{"compound": "K2PuBr6", "space_group": "C2/m", "method": "HSE06", "theoretical smallest direct gap [eV]": 2.23}
{"compound": "SnRb₂TeS₂", "space_group": "C2/m", "method": "HSE06", "theoretical smallest direct gap [eV]": 2.72, "theoretical band gap including spin-orbit coupling [eV]": 2.42, "theoretical Eg^dir (with SOC) [eV]": 2.59}
{"compound": "Sr2SnO4", "space_group": "P42/ncm", "method": "HSE06", "theoretical smallest direct gap [eV]": 4.57, "theoretical band gap including spin-orbit coupling [eV]": 4.58, "theoretical Eg^dir (with SOC) [eV]": 4.58, "lab value": "Sr2SnO4 (Cmce): optical gap = 4.6 eV (roughly, at an unstated temperature, by optical absorption)"}
{"compound": "N₂H₈CrF₆", "space_group": "P3̄m1", "method": "r2SCAN+U+rVV10", "theoretical smallest direct gap [eV]": 1.13}
{"compound": "InSiTe₃", "space_group": "P3̄1m", "method": "HSE06", "theoretical smallest direct gap [eV]": 1.20}
{"compound": "thallium(III) sulfide (Tl₂S₃)", "space_group": "Cmc2₁", "method": "HSE06", "theoretical smallest direct gap [eV]": 1.31, "theoretical band gap including spin-orbit coupling [eV]": 1.17, "theoretical Eg^dir (with SOC) [eV]": 1.21}
{"compound": "C₁₀H₈CdN₆Se₂", "space_group": "P2₁/c", "method": "r2SCAN+rVV10", "theoretical smallest direct gap [eV]": 2.81}
{"compound": "Hf₂NpSe₆", "space_group": "C2/m", "method": "HSE06", "theoretical smallest direct gap [eV]": 1.74}
{"compound": "Na3InO3", "space_group": "P21/c", "method": "r²SCAN", "theoretical smallest direct gap [eV]": 2.16}
{"compound": "Tl₂Li₂GeTe₄", "space_group": "Fmm2", "method": "HSEsol", "theoretical smallest direct gap [eV]": 0.89, "density ρ [g/cm^3]": 6.56}
{"compound": "Ca2PH", "space_group": "R-3m", "method": "HSE06", "theoretical smallest direct gap [eV]": 2.10}
{"compound": "chromium(II) orthosilicate (Cr₂SiO₄)", "space_group": "Fddd", "method": "GW (G₀W₀@r2SCAN)", "theoretical smallest direct gap [eV]": 4.04, "theoretical band gap including spin-orbit coupling [eV]": 3.98, "Z(VBM)": 0.71, "quasi-particle pole strength at the conduction band bottom": 0.73}
{"compound": "silver aluminum telluride (AgAlTe₂)", "space_group": "I4̄2d", "method": "HSE06", "theoretical smallest direct gap [eV]": 2.12, "theoretical band gap including spin-orbit coupling [eV]": 1.92, "theoretical Eg^dir (with SOC) [eV]": 1.92, "lab value": "band gap = 2.27 eV, band gap = 2.27 eV (chalcopyrite, direct)"}
{"compound": "TlSrTbBr6", "space_group": "P-31c", "method": "HSE06", "remark": "4f levels left out", "theoretical smallest direct gap [eV]": 4.76, "theoretical band gap including spin-orbit coupling [eV]": 4.37, "theoretical Eg^dir (with SOC) [eV]": 4.43}
{"compound": "GaKSb₄", "space_group": "Pnma", "method": "HSE06", "theoretical smallest direct gap [eV]": 0.76}
{"compound": "AgYBaSe₂S", "space_group": "Cmcm", "method": "HSE06", "theoretical smallest direct gap [eV]": 2.61, "theoretical band gap including spin-orbit coupling [eV]": 2.11}
{"compound": "BeCsH₃", "space_group": "C2/m", "method": "HSE06", "theoretical smallest direct gap [eV]": 5.63, "theoretical band gap including spin-orbit coupling [eV]": 5.20}
{"compound": "BaUCl6", "space_group": "R-3", "method": "HSE06", "theoretical smallest direct gap [eV]": 3.34}
{"compound": "Mg₆SiO₈", "space_group": "Fm3̄m", "method": "HSE06", "theoretical smallest direct gap [eV]": 6.87, "density ρ [g/cm^3]": 3.50, "E_compound − E_competing phases [meV per atom]": 39}
{"compound": "Sc₂PbTe₄", "space_group": "I4₁/amd", "method": "HSE06", "theoretical smallest direct gap [eV]": 1.52}
{"compound": "Be₂TlKCl₆", "space_group": "C2/c", "method": "r2SCAN+rVV10", "theoretical smallest direct gap [eV]": 5.25, "theoretical band gap including spin-orbit coupling [eV]": 4.80}
{"compound": "Na2CeYTe4", "space_group": "P2/m", "method": "HSE06", "theoretical smallest direct gap [eV]": 1.95}
{"compound": "rock-salt scandium nitride", "method": "r2SCANh", "theoretical smallest direct gap [eV]": 1.93, "lab value": "smallest direct gap = 2.1 eV (rock-salt)"}
{"compound": "FeBi₂F₈", "space_group": "C2/m", "method": "r2SCAN+U+rVV10", "theoretical smallest direct gap [eV]": 2.89, "theoretical band gap including spin-orbit coupling [eV]": 2.24}